Computed values

Crystal  Space group  Functional  Result  experiment
MnBeSr2N4  Cmc21  r2SCAN meta-GGA  density 4.63 g/cm³; energy above competing phases 57 meV/atom; cohesive energy 4.61 eV/atom  -
TiMoN2  R3m  GGA-PBEsol  density 6.075 g/cm³; mean distance to the nearest neighbour 1.944 Å; lattice constant a 3.082 Å; lattice constant c 17.13 Å; mean distance from the Mo site to its 4 nearest neighbours 2.044 Å  -
Cu2KS2  P-3m1  r2SCAN meta-GGA  density 3.97 g/cm³; energy above competing phases 33 meV/atom; states at Fermi level 0.73 per eV per atom  -
Ag3TlO3  P2/c  r2SCAN meta-GGA  density 8.47 g/cm³; energy above competing phases 23 meV/atom; cohesive energy 3.10 eV/atom; states at Fermi level 0.10 per eV per atom  -
AlY2Si2  Immm  GGA-PBE  density 4.24 g/cm³; energy above competing phases -14 meV/atom; cohesive energy 4.93 eV/atom; states at Fermi level 0.53 per eV per atom  -
Li2NaAsS4  Pmn21  r2SCAN meta-GGA  density 2.29 g/cm³; cohesive energy 3.31 eV/atom  -
CoSr2O3F  Cmmm  r2SCAN meta-GGA  density 5.32 g/cm³; energy above competing phases 54 meV/atom; cohesive energy 5.18 eV/atom  -
Cu2B3S4  R3m  GGA-PBE  density 3.66 g/cm³; energy above competing phases 101 meV/atom; cohesive energy 4.44 eV/atom  -
Ni4ScAs2  P42/mnm  r2SCAN meta-GGA  density 7.75 g/cm³; energy above competing phases -20 meV/atom; cohesive energy 4.66 eV/atom; states at Fermi level 0.62 per eV per atom  -
Cu4K3Se4  C2/m  r2SCAN meta-GGA  density 4.41 g/cm³; energy above competing phases -20 meV/atom; cohesive energy 3.33 eV/atom; states at Fermi level 0.29 per eV per atom  -
NaZnF3  R3  r2SCAN meta-GGA  density 4.07 g/cm³; energy above competing phases 17 meV/atom; cohesive energy 3.79 eV/atom  -
KCrMoF7  P21/m  GGA-PBE  density 2.58 g/cm³; energy above competing phases 74 meV/atom; cohesive energy 4.46 eV/atom  -
L21 GaCu2Sc  -  r2SCAN meta-GGA  density 6.97 g/cm³; cohesive energy 4.06 eV/atom; states at Fermi level 0.32 per eV per atom  -
Fe2BiAcO6  Pmc21  r2SCAN+rVV10  density 8.53 g/cm³  -
TiCuB  Pnma  r2SCAN meta-GGA  density 6.29 g/cm³; energy above competing phases 194 meV/atom; cohesive energy 5.35 eV/atom; states at Fermi level 0.15 per eV per atom  -
Cs4Cu2O3  Imm2  GGA-PBEsol  density 4.80 g/cm³  -
Zn3Ni2  P21/m  r2SCAN meta-GGA  density 8.70 g/cm³; energy above competing phases 30 meV/atom; cohesive energy 2.95 eV/atom; states at Fermi level 0.34 per eV per atom  -
HfSiTe4  Cmc21  r2SCAN+rVV10  density 6.84 g/cm³; energy above competing phases 30 meV/atom; cohesive energy 4.09 eV/atom  -
L21 SnNi2Zr  -  GGA-PBEsol  density 8.995 g/cm³; mean distance to the nearest neighbour 2.697 Å; lattice constant a 6.229 Å; mean distance from the Zr site to its 8 nearest neighbours 2.697 Å  density = 8.82 g/cm³ (MnCu2Al type (Heusler), X-ray density, X-ray powder diffraction), a = 6.266 Å (diffraction)
CsLiF2  Ima2  r2SCAN meta-GGA  density 4.22 g/cm³; energy above competing phases 62 meV/atom; cohesive energy 3.96 eV/atom  -
Pt2K  Pmma  GGA-PBEsol  density 10.37 g/cm³; states at Fermi level 0.59 per eV per atom  -
jagüéite (Pd3Cu2Se4)  -  r2SCAN meta-GGA  density 7.91 g/cm³; energy above competing phases 26 meV/atom; cohesive energy 3.64 eV/atom; states at Fermi level 0.15 per eV per atom  density = 8.02 g/cm³ (jagueite, natural, slightly Ag-bearing, X-ray density)
Mo2CuCsO8  P-3m1  r2SCAN meta-GGA  density 3.86 g/cm³; energy above competing phases 61 meV/atom; cohesive energy 5.02 eV/atom  -
IrTa3  Pm-3n  r2SCAN meta-GGA  density 17.98 g/cm³; energy above competing phases -136 meV/atom; cohesive energy 8.29 eV/atom; states at Fermi level 0.30 per eV per atom  -